compound, source, volume of the conventional unit cell
"C10H10FeN4O10 (P-1, Z = 1, 298 K, diffraction)", measured, "363.5 Å³, or 10.39 Å³ per atom"
"Ni3Ag2P3HO12 (Ima2, Z = 4, 296 K, diffraction)", measured, "905 Å³, or 10.77 Å³ per atom"
"Rb2CrH12S2O14 (P21/c, 62 atoms per cell, 293 K, diffraction)", measured, "700.1 Å³, or 11.29 Å³ per atom"
"YbRu2Ge2 (CeAl2Ga2 type, I4/mmm, Z = 2)", measured, "172.5 Å³, or 17.25 Å³ per atom"
"TaSi2 (CrSi2 type, P6222, 9 atoms per cell)", measured, "130 Å³, or 14.45 Å³ per atom"
"Fe2O3 (alpha-Fe2O3 hematite (corundum type), R-3c, hexagonal axes, Z = 6)", measured, "302.7 Å³, or 10.09 Å³ per atom"
"CsCdCl3 (P63/mmc, 30 atoms per cell, X-ray diffraction)", measured, "876.4 Å³, or 29.21 Å³ per atom"
"SbTe (BiSe type, P-3m1, Z = 6)", measured, "375.6 Å³, or 31.30 Å³ per atom"
"ZnV2O4 (spinel, Fd-3m, Z = 8, powder, XRD)", measured, "594.6 Å³, or 10.62 Å³ per atom"
"NaMnBi (P4/nmm, Z = 2, neutron powder diffraction)", measured, "161.8 Å³, or 26.96 Å³ per atom"
"La10Al5Br4 (I4/mcm, Z = 4, 293 K, diffraction)", measured, "2246 Å³, or 29.56 Å³ per atom"
"Hf9Mo4B (hexagonal, P63/mmc, Z = 2)", measured, "541.3 Å³, or 19.33 Å³ per atom"
"MnAsRh (P-62m, 9 atoms per cell, diffraction)", measured, "135.1 Å³, or 15.02 Å³ per atom"
"KAl9O14 (P21/c, Z = 2, 298 K, diffraction)", measured, "517.5 Å³, or 10.78 Å³ per atom"
"N2 (Pa-3, Z = 4, experimental structure quoted from Wyckoff)", measured, "179.4 Å³, or 22.43 Å³ per atom"
"KAuTe (InNi2 (filled NiAs) type, P63/mmc, 6 atoms per cell)", measured, "182.1 Å³, or 30.36 Å³ per atom"
"Mo3B2 (U3Si2 type, P4/mbm, 10 atoms per cell)", measured, "113.4 Å³, or 11.34 Å³ per atom"
"Zr2Rb(PO4)3 (rhombohedral, R-3c, hexagonal axes, 108 atoms per cell)", measured, "1583 Å³, or 14.66 Å³ per atom"
"Be2SiO4 (phenacite, R-3, hexagonal axes, 126 atoms per cell)", measured, "1112 Å³, or 8.82 Å³ per atom"
"CoHg(SCN)4 (tetragonal, I-4, 28 atoms per cell)", measured, "540.4 Å³, or 19.30 Å³ per atom"
"YbRh2Si2 (I4/mmm, 10 atoms per cell, X-ray powder diffraction)", measured, "158.6 Å³, or 15.86 Å³ per atom"
"C5H4NO (P-1, Z = 4, 100 K, diffraction)", measured, "407.4 Å³, or 9.26 Å³ per atom"
"RuTi (CsCl type, Pm-3m, 2 atoms per cell)", measured, "28.65 Å³, or 14.33 Å³ per atom"
"Ho (hcp, P63/mmc, 2 atoms per cell, 298 K)", measured, "62.58 Å³, or 31.29 Å³ per atom"